NaV(SiO3)2 (C2/c, by Raman scattering, on a powder, at low temperature) | measured | magnetic order antiferromagnetic
UAl3 (Pm-3m) | measured | magnetic order none
TmTe (Fm-3m, in a type-II pattern) | measured | magnetic order antiferromagnetic
FeCuO2 (R-3m, of the Fe moments, collinear, with four sublattices, by neutron diffraction, on a single crystal, at low temperature, for Fe) | measured | magnetic order antiferromagnetic